Q: What does r²SCAN give for Cs₂IrAgH₆ (space group P3̄m1)?
A: The first-neighbor distance r(Ir–H) is 1.68 Å, the first-neighbor distance r(Ag–H) is 2.26 Å and the first-neighbor distance r(Cs–H) is 3.18 Å.

Task: estimate the GLLB-SC result for Zn₃S₂Se (space group P4̄m2).
Answer: conduction-band effective mass 0.17 mₑ

Task: estimate the GGA-PBEsol result for Hf2TaMo3 (space group P4mm).
Answer: in-plane ρ_0 × λ (⊥ c) 6.004 10⁻¹⁶ Ω m², out-of-plane (c-axis) ρλ product 17.78 10⁻¹⁶ Ω m², VRH Poisson's ratio 0.365, aggregate compressional wave velocity V_P 4.451 km s⁻¹, aggregate shear-wave velocity V_S 2.054 km s⁻¹ and Debye temperature from elastic wave velocities 266.2 K

Q: What does r2SCAN+U give for monoclinic double perovskite Lu₂NiMnO₆?
A: The mean Ni spin magnetic moment including the spin polarization it induces is 2 μB and the mean Mn spin magnetic moment including the spin polarization it induces is 3 μB.

Q: What does HSE06 with spin–orbit coupling give for HgAl₂Te₄ (space group I4̄)?
A: The 900 K thermoelectric power (TEP) without doping is -504 μV K⁻¹.

Q: What does r²SCAN give for half-Heusler ZrRhBi?
A: The electron polaron coupling constant α is 0.463, the polaronic binding energy of a conduction electron is 13 meV, the polaron-renormalized electron effective mass is 1.6 mₑ, the hole Fröhlich coupling constant is 0.270, the hole-polaron binding energy E_b is 7.6 meV and the polaronic hole mass is 0.58 mₑ.

Q: What does r²SCAN give for CuAu₆In₂ (space group P4₂/mnm)?
A: The first-neighbor distance r(Cu–Au) is 2.77 Å and the first-neighbor distance r(Au–In) is 2.85 Å.

Q: What does HSE06 with spin–orbit coupling give for Ag2Ga2Se3S (space group C2)?
A: The undoped electrical conductivity over relaxation time along the best-conducting direction at 900 K is 0.00024 ×10¹⁸ per Ω m s, the undoped electrical conductivity over relaxation time along the second principal axis at 900 K is 0.00022 ×10¹⁸ per Ω m s and the undoped conductivity-to-relaxation-time ratio in the third most conductive principal direction at 900 K is 0.00022 ×10¹⁸ per Ω m s.

As measured, SrNbNO2 (perovskite, I4/mcm) has a band gap of 1.8 eV (powder, UV-vis diffuse reflectance spectroscopy).
Task: estimate the MS1 result for SrNbNO2 (space group P4mm).
Answer: calculated electronic band gap 2.38 eV

Q: What does r2SCAN shifted to the HSE06 gap with spin–orbit coupling give for Rb4At3Br (space group Cmmm)?
A: The index of refraction for a-polarized light (589 nm) is 1.81, the n_b(589 nm) is 1.80 and the index of refraction for c-polarized light (589 nm) is 1.80.

Task: estimate the GGA-PBEsol result for LuMgHf₂N₄ (space group Imma) (wavelength: 633, thickness: 10).
Answer: minimum principal-axis plasma energy ħω_p,min 4.74 eV, principal plasma energy ratio ħω_p,mid/ħω_p,max 0.97, transparency bandwidth above the lowest plasmon energy 0.81 eV, optical reflectivity at a wavelength of 633 nm 4 %, plasmonic FOM (−Re ε/Im ε) at 633 nm 0.00 and L* 42

Q: What does r²SCAN give for the Ni₂Si–Si(111) interface, with Ir segregated at the interface?
A: The interface energy is 0.17 J/m2.